{"formula": "silicon tetrabromide (SiBr4)", "sg": "#15", "case": "at 8 GPa", "xc": "HSE06+BSE", "binding energy of the first direct exciton [eV]": 0.959, "EX (lowest bright state) [eV]": 4.682, "real part of the complex refractive index at 589 nm with excitonic effects": 2.146}
{"formula": "potassium thallium chloride (KTlCl4)", "sg": "#88", "xc": "evGW+BSE", "binding energy of the first direct exciton [eV]": 1.644, "EX (lowest bright state) [eV]": 4.471, "real part of the complex refractive index at 589 nm with excitonic effects": 1.686}
{"formula": "C2N2Te", "sg": "#64", "case": "at 4.5 GPa", "xc": "HSE06+BSE", "binding energy of the first direct exciton [eV]": 0.867, "real part of the complex refractive index at 589 nm with excitonic effects": 2.206}
{"formula": "aluminum niobate (AlNbO4)", "sg": "#13", "xc": "HSE06+BSE", "binding energy of the first direct exciton [eV]": 0.863, "EX (lowest bright state) [eV]": 4.083, "real part of the complex refractive index at 589 nm with excitonic effects": 2.239}
{"formula": "barium titanium niobium oxide (BaTiNb2O8)", "sg": "#164", "xc": "HSE06+BSE", "binding energy of the first direct exciton [eV]": 0.939, "real part of the complex refractive index at 589 nm with excitonic effects": 2.091}
{"formula": "MgS2", "sg": "Pa-3", "xc": "G0W0+BSE", "binding energy of the first direct exciton [eV]": 0.631, "EX (lowest bright state) [eV]": 3.959, "real part of the complex refractive index at 589 nm with excitonic effects": 2.322}
{"formula": "KTaO3", "sg": "R-3", "xc": "HSE06+BSE", "binding energy of the first direct exciton [eV]": 1.478, "EX (lowest bright state) [eV]": 4.874, "real part of the complex refractive index at 589 nm with excitonic effects": 1.971, "experiment": "KTaO3 (Pm-3m): refractive index 2.2256 (single crystal, at 633 nm, refractive index at 1539 nm)"}
{"formula": "pseudobrookite-type aluminum titanate", "xc": "HSE06+BSE", "binding energy of the first direct exciton [eV]": 1.096, "EX (lowest bright state) [eV]": 3.916, "real part of the complex refractive index at 589 nm with excitonic effects": 2.054, "experiment": "refractive index 2.06 (at 589 nm, greatest principal value)"}
{"formula": "rutile hafnium oxide", "case": "(001) in-plane biaxial strain of -2%", "xc": "HSE06+BSE", "binding energy of the first direct exciton [eV]": 0.403, "real part of the complex refractive index at 589 nm with excitonic effects": 2.160, "experiment": "unstrained HfO2 (phase not stated): refractive index 2.08 (at 600 nm, 298 K)"}
{"formula": "Ba2GaO3Cl", "sg": "#129", "xc": "HSE06+BSE", "binding energy of the first direct exciton [eV]": 0.599, "real part of the complex refractive index at 589 nm with excitonic effects": 2.066}
{"formula": "zinc tantalate (ZnTa2O6)", "sg": "#5", "case": "(001) in-plane biaxial strain of +1.2%", "xc": "HSE06+BSE", "binding energy of the first direct exciton [eV]": 0.881, "EX (lowest bright state) [eV]": 4.930, "real part of the complex refractive index at 589 nm with excitonic effects": 2.167}
{"formula": "InBiSi2O7", "sg": "#5", "xc": "G0W0+BSE", "binding energy of the first direct exciton [eV]": 0.634, "EX (lowest bright state) [eV]": 4.685, "lowest photon energy hν with α ≥ 10 μm⁻¹ [eV]": 4.599, "power reflection coefficient at 589 nm [%]": 10.08, "optical constant n at 589 nm": 1.930}
{"formula": "CsPbCO3F", "sg": "#187", "case": "(0001) in-plane biaxial strain of +0.5%", "xc": "HSE06+BSE", "binding energy of the first direct exciton [eV]": 0.680, "EX (lowest bright state) [eV]": 4.346, "real part of the complex refractive index at 589 nm with excitonic effects": 2.004}
{"formula": "strontium magnesium titanium oxide (SrMg2Ti2O7)", "sg": "#44", "xc": "HSE06+BSE", "binding energy of the first direct exciton [eV]": 0.838, "EX (lowest bright state) [eV]": 3.874, "real part of the complex refractive index at 589 nm with excitonic effects": 2.212}
{"formula": "CH5NO2", "sg": "Pc", "case": "at 1 GPa", "xc": "HSE06+BSE", "binding energy of the first direct exciton [eV]": 3.568, "real part of the complex refractive index at 589 nm with excitonic effects": 1.616}
{"formula": "AlB2N3", "sg": "#119", "xc": "G0W0+BSE", "binding energy of the first direct exciton [eV]": 0.301, "real part of the complex refractive index at 589 nm with excitonic effects": 2.129}
{"formula": "C6H4F4I2N2", "sg": "#2", "xc": "HSE06+BSE", "binding energy of the first direct exciton [eV]": 2.520, "EX (lowest bright state) [eV]": 3.542}
{"formula": "silica (SiO2)", "sg": "#20", "case": "at 6 GPa", "xc": "HSE06+BSE", "binding energy of the first direct exciton [eV]": 1.117, "real part of the complex refractive index at 589 nm with excitonic effects": 1.628, "experiment": "SiO2 (amorphous, fused quartz) at ambient pressure: refractive index 1.46 (visible); SiO2 (α-quartz, P3121) at ambient pressure: exciton binding energy 0.6 eV (single crystal, approximate, absorption edge minus first exciton peak)"}
{"formula": "Si2H2Cl4", "sg": "#14", "xc": "HSE06+BSE", "binding energy of the first direct exciton [eV]": 1.771, "real part of the complex refractive index at 589 nm with excitonic effects": 1.830}